Calculated properties

InAl5P5Sb (space group Cm)
functional: r²SCAN
energy of formation: -0.56 eV/atom

CaO6Pt2 (space group P-31m)
functional: r²SCAN
interband ε2 (0.5 eV): 13
interband ε2 (0.75 eV): 15
interband ε2 (1 eV): 4.1
interband ε2 (1.25 eV): 0.24
interband ε2 (1.5 eV): 0.77
interband ε2 (2 eV): 0.83

Co8Mo (space group I4/mmm)
functional: r²SCAN
states at the Fermi level per eV per atom of its element (Mo 4d): 2.04
states at the Fermi level per eV per atom of its element (Co 3d): 0.73

disilicon dinitride oxide (Si2ON2) (space group Cmc2_1), titanium replacing silicon (Ti_Si)
functional: r2SCAN with HSE06 band edges
emission width at 300 K (hole capture at charge -1): 0.74 eV

Zr2TiCu3 (space group P63/mmc)
functional: r²SCAN
volume: 16.0 Å³/atom

Mg7Ga (space group P4/mmm)
functional: r2SCAN+rVV10
density: 2.33 g/cm³
energy above competing phases: 51 meV/atom
cohesive energy: 1.98 eV/atom
states at Fermi level: 0.36 per eV per atom

Au2BaSe4Sn (space group C222_1)
functional: r2SCAN+SOC
valence spin splitting: 0.00 meV
valence spin splitting coefficient α: 0.12 eV Å
conduction spin splitting: 0.00 meV
conduction spin splitting coefficient α: 0.13 eV Å

CdSO4·H2O (space group P21/c)
functional: HSE
theoretical band gap: 5.62 eV

CaCuPd (space group Imma)
functional: HSE
volume: 18.3 Å³/atom

BeTe2Zn (space group R3m)
functional: r2SCAN shifted to the HSE06 gap+SOC
refractive index at 589 nm (across c): 2.84
refractive index at 589 nm (along c): 2.88

IrK3O6Pb (space group R-3c)
functional: HSE
theoretical band gap: 1.63 eV

Bi6FeTi4O18 (space group Fmm2)
functional: r2SCAN+U
net moment: 0.00 μB/atom

Cu2InO4Sc (space group P-3m1), zirconium replacing scandium (Zr_Sc)
functional: HSE
remark: further charges may be stable
transition level above valence band (+1/0): 2.04 eV
transition level below conduction band (+1/0): 0.07 eV

Mo2NiO6 (space group P4_2/mnm)
functional: HSE
theoretical band gap: 2.13 eV

Na2Er2B2TeO10 (space group P21/c)
functional: r²SCAN
elastic constant (C11): 180 GPa
elastic constant (C12): 88.2 GPa
elastic constant (C13): 65.7 GPa
elastic constant (C22): 199 GPa
elastic constant (C23): 68.4 GPa
elastic constant (C33): 210 GPa

hafnium(IV) oxide (HfO2) (space group P4_2/nmc)
functional: N12-SX
theoretical smallest direct gap: 6.707 eV
observed: HfO2 (monoclinic, P21/c): smallest direct gap = 5.61 eV (powder, 300 K, diffuse reflectance)

CaAl2Si2-type As2BaMg2 (space group P-3m1), hydrogen interstitial (H_i), at the defect's most favorable μ limit
functional: r2SCAN+rVV10 with HSE06 band edges
formation energy with Fermi level at valence band top (charge +1): 0.73 eV
formation energy with Fermi level at valence band top (charge -1): 2.19 eV

2H-elemental silicon, uniaxial strain ε = -0.5% along [0001]
functional: modified Tersoff (force field)
lowest optical phonon at the zone centre (negative if imaginary): 182.2 cm⁻¹

Al2As2Ga2O9 (space group Pbam), magnesium replacing aluminum (Mg_Al), at the defect's most favorable μ limit
functional: r2SCAN with HSE06 band edges
remark: further charges may be stable
formation energy with Fermi level at valence band top (charge 0): 1.79 eV
formation energy with Fermi level at valence band top (charge -1): 2.97 eV

KNH2SO3 (space group Pbcm), (100) surface, ending in O over S, from the bulk band edges
functional: HSE
surface ionization energy: 9.03 eV

Cd3Te4Zn (space group I-42m), tellurium on the zinc site (Te_Zn)
functional: r2SCAN+rVV10 with HSE06 band edges
remark: further charges may be stable
emission width at 300 K (electron capture at charge +1): 0.34 eV

BaBPO5 (space group P3221)
functional: r²SCAN
elastic constant (C11): 147 GPa
elastic constant (C12): 59.4 GPa
elastic constant (C13): 40.4 GPa
elastic constant (C33): 238 GPa
elastic constant (C44): 36.5 GPa
elastic constant (C14): -4.4 GPa

fluorite calcium difluoride, sulfur replacing fluorine (S_F)
functional: r2SCAN with HSE06 band edges
remark: further charges may be stable
emission width at 300 K (hole capture at charge -1): 0.71 eV

Ag2MgP2S6 (space group C2/c), electrons in the conduction band
functional: HSE06+SOC
Seebeck coefficient at 600 K (doping 1e+18 per cm³): -529 μV/K
Seebeck coefficient at 600 K (doping 1e+19 per cm³): -333 μV/K
Seebeck coefficient at 600 K (doping 1e+20 per cm³): -152 μV/K
Seebeck coefficient at 600 K (doping 1e+21 per cm³): -49 μV/K